r2SCAN+U gives FeLa2O6V [No. 14] a largest atomic moment of 3.94 μB, a magnetisation of 0.00 T and a lead of parallel spins over the best other order of -109 meV per magnetic atom. HSE06 predicts that BGeLiO3 [No. 147] has a calculated least direct gap of 4.58 eV and a density of 2.97 g/cm³. r2SCAN with spin-orbit coupling gives Ruddlesden–Popper Cl2Cs2I2Pb a spin splitting at the valence edge in r2SCAN of 0.000 meV, a Rashba coefficient of the valence edge in r2SCAN of 0.00 eV Å, a spin splitting at the conduction edge in r2SCAN of 0.000 meV, a Rashba coefficient of the conduction edge in r2SCAN of 0.00 eV Å and a valley splitting of the valence edge in r2SCAN of 0.000 meV. r2SCAN+rVV10 predicts that LaPtH [P-6m2] has a magnetic moment of 0.00 μB/atom. PBEsol gives AgAl2 [No. 139] a magnetic moment of 0.00 μB/atom. r²SCAN predicts that Fe6Co6Ni4H5 [R3m] has a volume of 8.9 Å³/atom. PET-OMat-S (machine-learned potential) gives SrCd [Pm-3m] a volume of 33.8 Å³/atom. Experimentally, it has a volume of 32.07 Å³/atom (diffraction). r2SCAN+U, with Eu²⁺ and U = 5 eV gives europous sulfate [No. 164] a band gap with the 4f electrons by r2SCAN+U of 4.14 eV. PBE predicts that Mo3Ta [No. 123] has a density of states within about 0.2 eV of the Fermi level of 0.492 states/eV per atom and a mean Fermi velocity of 6.898 10⁵ m/s. PBE gives FeZr2 [No. 140] a formation energy of -0.15 eV/atom. PBE0 gives zinc-blende BP [F-43m] (-1.5% biaxial strain in the (001) plane) a calculated smallest direct gap of 5.026 eV. Experiment gives BP (F-43m) a smallest direct gap of 4.25 eV (film, photo- and electroreflectance). r²SCAN predicts that AgAl2Ti [No. 187] has a density of states within about 0.2 eV of the Fermi level of 0.434 states/eV per atom, a mean Fermi velocity of 4.072 10⁵ m/s, a shear modulus (Hill average) of 66.71 GPa, a Young's modulus (Hill average) of 167.6 GPa, an elastic constant C11 of 191.1 GPa and an elastic constant C12 of 74.17 GPa. r²SCAN predicts that IrNaO6Rb2 [No. 225] has a density of 5.34 g/cm³ and a cohesive energy of 3.80 eV/atom. PBEsol gives hafnium(II) chloride [No. 225] a volume of 19.3 Å³/atom. r²SCAN predicts that In6Sr [No. 125] has a magnetic moment of 0.00 μB/atom. PBEsol gives ordered Zr0.25Hf0.75N [No. 221] a density of states within about 0.2 eV of the Fermi level of 0.317 states/eV per atom, a shear modulus (Hill average) of 164.9 GPa, a Young's modulus (Hill average) of 414.0 GPa, an elastic constant C11 of 617.3 GPa, an elastic constant C12 of 114.0 GPa and an elastic constant C44 of 123.5 GPa.